Calculations on rhombohedral ZnNiFe4O8 in R3m, no. 160 with DFT (r2SCAN) yield a molecular-field ordering temperature of 739 K, a Θ_CW of -720 K and a spin-wave bandwidth of 161 meV.

With DFT (r2SCAN), we obtain for K2NiF4-type Ca2SiO4 in I4/mmm (at 600 K) a median phonon mean free path for heat conduction of 11 nm, a median group velocity of heat-carrying phonons of 4.7 km s⁻¹ and a τ_median of heat-conducting phonons of 2.4 ps.

With r2SCAN with HSE06 band edges, we obtain for a Cr atom occupying a Zr lattice site (Cr_Zr) in orthorhombic SrZrO3 in Pnma, no. 62 a zero-phonon line (ZPL) for electron capture at q = 0 of 3.10 eV, a lattice relaxation energy for electron capture by the 0 charge state of 0.93 eV, a mean phonon energy ħω for electron capture at q = 0 of 78 meV, a lower-bound Huang-Rhys factor for capture of an electron by the defect with charge 0 of 12.0, a classical CC-diagram barrier to nonradiative electron trapping by a defect of charge 0 of 1.27 eV and an emission peak energy for radiative electron capture in charge state 0 of 2.17 eV.

Calculations on KAc5Se8 in I-4 with r2SCAN+rVV10 yield an average QTAIM charge of K of 0.78 e, an average QTAIM charge of Ac of 1.99 e and an average QTAIM charge of Se of -1.34 e.

Calculations on tetragonal TmFe4Al8 in I4/mmm, no. 139 with DFT (r2SCAN) yield a volume per atom of 14.4 Å^3/atom.

Calculations on the tetragonal Hf2Pd(211) surface in I4/mcm, no. 140 with DFT (r2SCAN) yield a surface energy γ of 1.79 J m⁻².

With PBEsol+DMFT, we obtain for FeIr3 in P4/mmm (+2.25% biaxial strain in the (001) plane, other dimensions held) a theoretical band-gap energy of 0.00 eV.

With r2SCAN+rVV10, we obtain for the triclinic C18H10Cl8CuF4N2S2(10-1) surface in P-1, no. 2 (H termination above Cl, from the bulk band edges) a VBM depth below vacuum of 5.56 eV.

With r2SCAN+rVV10, we obtain for matlockite-type SrClF a rigidity modulus of 29 GPa and an elastic modulus (E) of 76 GPa.

Calculations on orthorhombic Mn3Ru4Al in Pmmm, no. 47 with r2SCAN + SOC yield a magnetocrystalline anisotropy K of 1.78 MJ/m³, a magnetic anisotropy energy (MAE) of 0.40 meV per magnetic atom, a μ₀H_K of 12 T, a magnetic hardness parameter of 4.08, an upper bound on (BH)_max of 27 kJ/m³ and a spin magnetization μ₀M of 0.37 T.

Calculations on monoclinic Ba8AgAu2P in P2/m, no. 10 with DFT (r2SCAN) yield an electric field gradient V_zz at Ag of 5.07 ×10²¹ V/m² and an electric field gradient V_zz at P of -0.24 ×10²¹ V/m².

With r2SCAN+U, we obtain for triclinic Sr3CaNi2W2O12 in P1, no. 1 an electric field gradient V_zz at Ca of -2.50 ×10²¹ V/m², a calcium electric field gradient (EFG) asymmetry parameter of 0.39, a Ca quadrupolar coupling constant C_Q (absolute value) of 2.46 MHz and a highest pure quadrupole resonance frequency of calcium of 0.520 MHz.

With DFT (r2SCAN), we obtain for tetragonal Pd5InSe in P4/mmm, no. 123 a density of electronic states at ε_F of 0.46 per eV per atom.

Calculations on tetragonal Mg4CrRh5 in P4/mmm, no. 123 with DFT (r2SCAN) yield an electric field gradient V_zz at Cr of -1.09 ×10²¹ V/m², a chromium electric field gradient (EFG) asymmetry parameter of 0.33, a Cr quadrupolar coupling constant C_Q (absolute value) of 3.94 MHz and a highest pure quadrupole resonance frequency of chromium of 2.01 MHz.

Calculations on orthorhombic ordered CaS0.2Se0.8 in Immm, no. 71 with HISS yield a theoretical band-gap energy of 3.47 eV.

Calculations on rhombohedral Rb4CeTb3S8 in R-3m, no. 166 with r2SCAN+rVV10 yield an electron DOS effective mass of 0.87 m_e, a N_c at 300 K of 2e+19 cm^-3, a spacing of the two lowest conduction bands in the spin channel of the CBM of 0.00 eV, an energy separation to the opposite-spin conduction band minimum of 0.03 eV, a valence band DOS mass of 16 m_e and a hole effective density of states (Nv) at 300 K of 1.6e+21 cm^-3.

Calculations on orthorhombic OsOI2 in Immm, no. 71 with vdW-DF-cx (remark: without LO-TO splitting) yield a highest phonon wavenumber at q = 0 (without LO–TO splitting) of 815 cm⁻¹.

With DFT (LDA), we obtain for a Li atom occupying a Mn lattice site (Li_Mn) in tetragonal CsMnAs in P4/nmm, no. 129 (1-in-8 replacement) (remark: doubtful: it includes the strain energy of another functional's geometry) a substitution energy of -0.60 eV.

Calculations on orthorhombic Ca2TiO4 in Fddd, no. 70 with DFT (r2SCAN) yield a compression modulus of 96 GPa.

Calculations on a N atom occupying a S lattice site (N_S) in tetragonal ordered Mg0.5Zn0.5S in P-4m2, no. 115 with r2SCAN with HSE06 band edges yield a zero-phonon line (ZPL) for electron capture at q = 0 of 2.87 eV.

With r2SCAN+rVV10, we obtain for ZnTe in F-43m a theoretical band-gap energy of 1.84 eV. Experiment gives ZnTe (F-43m) a band gap of 2.26 eV (298 K).

Calculations on tetragonal TiV4Fe5 in P4/mmm, no. 123 with DFT (r2SCAN) yield a rigidity modulus of 91.2 GPa, an elastic modulus (E) of 217 GPa, a Poisson coefficient of 0.19, a mass per unit volume of 6.87 g/cm^3, a bulk modulus B of 116 GPa and a universal anisotropic index of 0.00.

Calculations on triclinic LiPdO2 in P-1, no. 2 with r2SCAN shifted to the HSE06 gap yield a theoretical absorption onset relative to the band gap of 0.35 eV, a threshold energy for direct absorption of 10 per micrometer of 1.73 eV, an α at 589 nm (direct transitions only) of 9.7 per μm and an ideal PCE at 0.5 μm absorber thickness (direct transitions only) of 21.7 %.

Calculations on monoclinic RbAlTi3O8 in Cm, no. 8 with DFT (r2SCAN) yield a total magnetic moment per atom of 0.00 μB/atom.

Calculations on TiIr3 (111) [Pm-3m] on top of CoPt (101) [P4/mmm] with r2SCAN+rVV10 yield an ideal work of separation (W_sep) of 4.92 J m⁻², a shortest nearest-neighbour distance across the interface of 2.58 angstrom and a contact potential difference Φ(TiIr3) − Φ(CoPt) of 0.10 eV.

Calculations on rhombohedral NiAlTe in R3m, no. 160 with hybrid DFT (HSE06) yield a theoretical band-gap energy of 0.00 eV.

With DFT (r2SCAN), we obtain for CaZr(BO3)2 in R-3 an electric field gradient V_zz at Ca of -1.26 ×10²¹ V/m², a calcium electric field gradient (EFG) asymmetry parameter of 0.00, a Ca quadrupolar coupling constant C_Q (absolute value) of 1.25 MHz, a highest pure quadrupole resonance frequency of calcium of 0.267 MHz, an electric field gradient V_zz at Zr of -3.42 ×10²¹ V/m² and a zirconium electric field gradient (EFG) asymmetry parameter of 0.00.

Calculations on orthorhombic AgInGeS3 in Cmcm, no. 63 with DFT (r2SCAN) yield a volume per atom of 21.7 Å^3/atom.

With r2SCAN+rVV10, we obtain for fluorite-type NiSi2 ((111) plane strained biaxially by +2.4%) a N(E) within ~0.2 eV of E_F of 0.286 states/eV per atom, a ⟨v_F⟩ of 6.519 10⁵ m/s, a ħω_p (directional average) of 5.460 eV, an intraband plasma energy for polarisation parallel to the basal plane of 5.614 eV, an unscreened plasma frequency along c of 5.138 eV and a bulk resistivity × MFP, directional mean of 13.35 10⁻¹⁶ Ω m². As measured, unstrained NiSi2 (Fm-3m) has a plasma energy of 4.6 eV.

With r2SCAN+rVV10, we obtain for the triclinic C20H12FeN8Pd(110) surface in P-1, no. 2 (N (out of C2HN) termination above H, H, C2H (out of C2HN) and C, from the bulk band edges) a VBM depth below vacuum of 5.24 eV.

Calculations on monoclinic SnTaO3 in C2, no. 5 with DFT (r2SCAN) yield an absorption cross section per unit volume of a small sphere in water from 400 to 700 nm of 16 μm²/μm³ and an absorption cross section per unit volume of a small sphere in water from 700 to 1350 nm of 3.9 μm²/μm³.

With DFT (r2SCAN), we obtain for hexagonal ZnMoN2 in P63mc, no. 186 a Mo quadrupolar coupling constant C_Q (absolute value) of 2.14 MHz and a highest pure quadrupole resonance frequency of molybdenum of 0.641 MHz.